At the PBEsol against the same structure level, BaIr$_2$P$_2$ in I4/mmm, #139 (compare: structure) shows a ΔE (PBEsol) with respect to the trial's reported lower-lying structure of 22 meV/atom. According to r²SCAN, Ba$_4$Mo$_{13}$O$_{14}$N$_7$ in Pmna, #53 (remark: the magnetic order is undecided) has a largest atomic magnetic moment of 0.74 Bohr magnetons, a saturation magnetisation μ_0M_s of 0.06 T and an absolute value of the spin polarization at E$_F$ of 24 %. At the r²SCAN level, Ni$_3$Ge in I4/mmm, #139 shows a V/N of 11.0 Å3/atom. At the r²SCAN level, Al(OH)3 in R3c shows an E$_f$ of -1.86 eV per atom. In experiments on Al(OH)3 (amorphous), the formation enthalpy is -305 kcal/mol (298 K). According to LAK, NaZnP in P$\bar{6}$2m, #189 has a ρ of 3.72 g/cm3 and an energy relative to competing phases of 138 meV/atom. At the a learned potential, on a structure that the potential relaxed and DFT didn't level, Y2TiIr3Al8 in Cmcm shows a MLIP-relaxed volume (no DFT relaxation) of 16.68 Å3/atom, an E$_f$ (MLIP energy and geometry, not DFT-relaxed) of -0.840 eV per atom and a MLIP energy above competing phases (MLIP-relaxed structure, no DFT relaxation) of 45 meV/atom. According to PET-OMAD-S (machine-learned potential), NaMgAs in P4/nmm, #129 has an elastic stiffness coefficient c$_{44}$ of 13.67 GPa, a Poisson's ratio from the Hill-averaged bulk and shear moduli of 0.257, a longitudinal sound velocity v$_l$ (polycrystalline) of 4.385 km s⁻¹, a polycrystalline transverse sound velocity of 2.506 km s⁻¹ and an elastic-constant Debye temperature T$_D$ of 292.5 K. According to HSE06@PBE, B$_2$AsSb in P$\bar{4}$m2, #115 has a calculated electronic band gap of 1.39 eV. According to r²SCAN+rVV10, CsTlSnCl$_6$ in F$\bar{4}$3m, #216 has a ρ of 4.34 g/cm3, an energy relative to competing phases of 6 meV/atom and a cohesive energy of the solid of 3.20 eV per atom. According to PET-OMAD-S (machine-learned potential), antifluorite Mg$_2$Pb has a V/N of 26.5 Å3/atom. In experiments on it, the volume is 26.62 Å³/atom (diffraction). At the r²SCAN level, Si–5% Ge alloy with boron doping of 10^20.3 cm⁻³, grown at 650 °C under a hydrogen partial pressure of 10^−1 bar and post-annealed at 300 °C (remark: an upper limit) shows a log₁₀ of the charge carried by compensating defects in e per cm³ of 12. According to PBEsol, AlSb in F-43m (+2.25% uniaxial strain along [111], other dimensions held) has an average distance from each atom to its closest neighbor of 2.680 Å, a shortest Sb–X distance (X in the first shell) of 2.680 Å and a distance from Sb to its farthest first-shell neighbor of 2.703 Å. At the PBEsol level, TaSiC$_2$ in P3m1, #156 shows a lowest optical phonon frequency at Γ (imaginary shown as negative) of 139.2 1/cm, a phonon contribution to the basal-plane electrical resistivity at 300 K of 70.96 micro-ohm cm, a c-axis ρ$_e$-ph at 300 K of 60.32 micro-ohm cm, an EPC constant λ of 0.930 and a conduction-electron mean free path at 300 K of 2.374 nm. At the r²SCAN level, AlB2-type NbB$_2$ shows a room-temperature resistivity of 9.8 micro-ohm cm. Experiment gives it a resistivity of 12 μΩ cm (C32, hexagonal). At the PBEsol, at 300 K with vibrations level, Tb2ZnSb4 in P-4m2 shows a PBEsol volume at 300 K including vibrational effects of 25.58 Å3/atom. According to r²SCAN+rVV10, Na$_2$(NO$_3$)Cl in P2/c, #13 has a B$_0$ of 29 GPa.